How well do first-principles methods describe B4 ZnO?

Electronic dielectric constant: calculated: PBE+D3 5.15; B3LYP 3.78; HSE06, on the structure from B3LYP 3.77; PBE 5.23; r2SCAN+D3 4.35; HSE06, on the structure from r2SCANh 3.73; r²SCAN 4.37; r2SCAN with independent particles and r2SCAN's gap, on the r2SCAN structure 4.37; PBEsol 5.32; r2SCAN+rVV10 with independent particles and HSE06's gap 3.79; PBE0 3.72; r2SCAN with independent particles and HSE06's gap 3.77; HSE06 3.73; LDA 5.08 | measured: 3.75 (wurtzite); 3.72 (wurtzite, low temperature); 3.7; 3.73 (wurtzite, 300 K, square of refractive index)
Formation energy: calculated: revPBE -1.315 eV/atom; PBE -1.425 eV/atom; LDA -1.723 eV/atom; r²SCAN -1.636 eV/atom; PBEsol -1.489 eV/atom; r2SCAN+D4 -1.669 eV/atom; HSE06 -1.543 eV/atom; HSE06+D3 -1.539 eV/atom; SevenNet-0 (machine-learned potential) -1.472 eV/atom; LAK -1.75 eV/atom; vdW-DF-cx -1.503 eV/atom; PBE0 -1.555 eV/atom; rVV10 -1.582 eV/atom; revPBE+D3 -1.33 eV/atom | measured: -348.28 kJ/mol, or -1.8048 eV/atom (formation enthalpy, 298.15 K); -348 kJ/mol, or -1.8 eV/atom (formation enthalpy, 298 K); -348.11 kJ/mol, or -1.8039 eV/atom (formation enthalpy, 298 K); -83.7 kcal/mol, or -1.81 eV/atom (formation enthalpy, zincite, 298 K)
C66: calculated: LDA 41.8 GPa; HSE06 45.7 GPa; optB86b-vdW 38.4 GPa; PBE 41.2 GPa; HSEsol 45.4 GPa; vdW-DF-cx 37.6 GPa; optB88-vdW 39.7 GPa; r²SCAN 40.8 GPa; rVV10 39.1 GPa; revTPSS 33 GPa; PBEsol 39.9 GPa; r2SCANh 42.5 GPa; AM05 41.6 GPa; PBE0 45.8 GPa | measured: 40 GPa (single crystal, Brillouin scattering); 44.6 GPa (wurtzite); 44.3 GPa (hexagonal, class 6mm)
Static dielectric constant: calculated: r2SCAN+D4 8.96; LDA 9.67; PBE0 8.37; revPBE 11.1; r²SCAN 9.1; PBE 10.8; B3LYP 8.8; revPBE+D3 10.1; HSE06 8.43; r2SCAN+D3 8.93; r2SCAN0 7.77; PBEsol 10.4; PBE+D3 10.3; r2SCAN+rVV10 8.9 | measured: 8.2 (wurtzite, clamped (constant strain), infrared reflectivity); 9 (wurtzite); 8.75; 8.33
Electron mobility at 300 K: calculated: AMSET in r2SCAN 363 cm²/(V s); PBEsol on HSE06 bands+SOC 313.4 cm²/(V s) | measured: 200 cm²/(V s) (wurtzite, bulk); 190 cm²/(V s) (298 K); 205 cm²/(V s) (wurtzite, single crystal, 298 K, Hall mobility, n-type, grown by chemical vapour transport)
C33: calculated: PBEsol 216 GPa; HSE06 218.6 GPa; RPBE 186 GPa; SevenNet-l3i5+D3(BJ) (machine-learned potential) 199.3 GPa; PBE 197 GPa; vdW-DF-cx 210 GPa; revPBE+D3 200 GPa; LDA 233.9 GPa; PBE+D4 202.4 GPa; r²SCAN 221 GPa; optB86b-vdW 205.6 GPa; BEEF-vdW 197 GPa; AM05 212 GPa; MACE-MPA-0+D3(BJ) (machine-learned potential) 210.3 GPa | measured: 210.9 GPa (single crystal)
Longitudinal speed of sound: calculated: r²SCAN 6.002 km/s; r2SCAN+rVV10 5.998 km/s; vdW-DF-cx 5.82 km/s; optB88-vdW 5.85 km/s; HSE06 6.052 km/s; LDA 6.012 km/s; AM05 5.87 km/s; revPBE+D3 5.71 km/s; RPBE 5.7 km/s; BEEF-vdW 5.78 km/s; vdW-DF2 5.77 km/s; SevenNet-l3i5+D3(BJ) (machine-learned potential) 5.805 km/s; PBEsol 5.903 km/s; PET-OMat-S (machine-learned potential) 5.778 km/s | measured: 6400 m/s, or 6.4 km/s (hexagonal, point group 6mm, single crystal, extensional mode); 6350 m/s, or 6.35 km/s; 6.33 km/s
Thermal expansion at 300 K: calculated: r²SCAN 3.8 10⁻⁶/K; fully quasi-harmonic phonons in HSE06 (with r2SCAN's k-mesh correction) 4.9 10⁻⁶/K; first-order quasi-harmonic phonons in HSE06 (with r2SCAN's k-mesh correction) 4.8 10⁻⁶/K; r2SCAN, quasi-harmonic to first order 4.1 10⁻⁶/K; PET-OMAD-S (machine-learned potential) 4.116 10⁻⁶/K; PBEsol 3.495 10⁻⁶/K | measured: 4 10⁻⁶/K (average coefficient)
Band gap: calculated: GW (G0W0 from LDA) 2.30 eV; LDA 0.74 eV; PBE0@PBE 3.27 eV; r2SCAN+rVV10 1.19 eV; mBJ 2.60 eV; optB88-vdW 0.96 eV; GW (G0W0 from PBEsol) 2.05 eV; r2SCAN+D3 1.25 eV; HSE06 2.51 eV; PBE+D3(BJ)+U 1.43 eV; r2SCAN+D3(BJ) 1.23 eV; GW (G0W0 from PBE) 1.94 eV; MGGAC 1.32 eV; PBE 0.76 eV | measured: 3.2 eV (wurtzite); 3.4 eV (0 K)
Entropy at 300 K: calculated: PBEsol 45.24 J/(K mol ZnO); PET-OMAD-S (machine-learned potential) 45.86 J/(K mol ZnO) | measured: 43.64 J/(mol K) (standard entropy, zincite, 298 K); 10.4 cal/(mol K) (standard entropy, 298 K, heat capacity integration); 44 J/(mol K) (standard entropy, 298 K)